DFT results

crystal; symmetry; case; functional; remark; result; measured
VMo intermetallic; -; (001) thin film, t_film ≈ 12 Å, surface ∥ parent {100}_cubic, outermost Mo → Re; SOGGA; -; computed band gap 0.00 eV; -
C3H7O2N; No. 2; -; r²SCAN+rVV10; -; "electron density of states mass 5.8 m_e; effective density of conduction states at 300 K 3.5e+20 per cm³; distance to the next conduction band 0.08 eV; hole mass 13 m_e; hole density of states mass 11 m_e; effective density of valence states at 300 K 8.8e+20 per cm³"; -
vanadium phosphide (V3P); No. 82; -; r2SCAN; -; "interband ε2 (3 eV) 19; interband ε2 (5 eV) 10"; -
zinc germanide (ZnGe2); No. 225; -; PET-OMat-S (machine-learned potential); -; lowest optical phonon at the zone centre (negative if imaginary) 33.60 cm⁻¹; -
LaIrIn2 intermetallic; No. 63; -; r2SCAN; -; "quadrupole coupling size (In) 158 MHz; highest NQR line (In) 26.2 MHz"; -
hafnium silicon selenide; No. 129; -; HSE06 + spin-orbit coupling; -; "undoped conductivity over relaxation time (a, 300 K) 380 ×10¹⁸ per Ω m s; undoped conductivity over relaxation time (a, 600 K) 380 ×10¹⁸ per Ω m s; undoped conductivity over relaxation time (a, 900 K) 370 ×10¹⁸ per Ω m s; undoped conductivity over relaxation time (c, 600 K) 32 ×10¹⁸ per Ω m s; undoped conductivity over relaxation time (c, 900 K) 34 ×10¹⁸ per Ω m s"; -
CdHgZn3Te5; P1; neutral Te interstitial, 30-atom cell; LDA; -; "computed widest gap near the Fermi level 0.283 eV; computed gap between filled and empty levels 0.283 eV"; -
cadmium beryllium selenide (CdBeSe2); No. 33; -; r2SCAN; -; "rms displacement at 298 K (Cd, a) 0.121 Å; rms displacement at 298 K (Cd, b) 0.116 Å; rms displacement at 298 K (Cd, c) 0.117 Å; rms displacement at 298 K (Be, a) 0.106 Å; rms displacement at 298 K (Be, b) 0.105 Å; rms displacement at 298 K (Be, c) 0.104 Å"; -
lanthanum monosilicide/silicon (100) interface, with Ca segregated at the interface; -; -; r²SCAN with HSE06 band edges; this method failed its lab check; "electron barrier 0.22 eV; hole barrier 0.90 eV"; -
thallium barium niobium oxide (TlBa2NbO6); No. 87; -; r2SCAN; -; "highest phonon frequency 772 cm-1; mean phonon frequency 264 cm-1; Debye temperature of the mean phonon frequency 507 K; widest phonon gap 108 cm-1; zero point energy 49.1 meV/atom; isochoric specific heat at 298 K 0.316 J/(g K)"; -
europium magnesium silicide (EuMgSi); No. 62; -; r2SCAN; -; net magnetic moment 2.33 μB per atom; saturation moment per atom 2.3 μB (powder, 3 K, vibrating sample magnetometry)
Cu1 P1 S3; No. 136; holes in the valence band; r²SCAN + spin-orbit coupling; The undoped crystal's own electrons and holes change the coefficient by 10 μV/K or more up to 10¹⁸ per cm³ at 900 K, and the second set's often at heavier doping and lower temperature too. Those values hang on the gap, and on giving electrons and holes the same relaxation time. r2SCAN usually makes a gap too narrow; "Seebeck coefficient at 600 K (doping 1e+18 per cm³) 760 μV/K; Seebeck coefficient at 600 K (doping 1e+19 per cm³) 562 μV/K; Seebeck coefficient at 600 K (doping 1e+20 per cm³) 365 μV/K; Seebeck coefficient at 600 K (doping 1e+21 per cm³) 180 μV/K"; -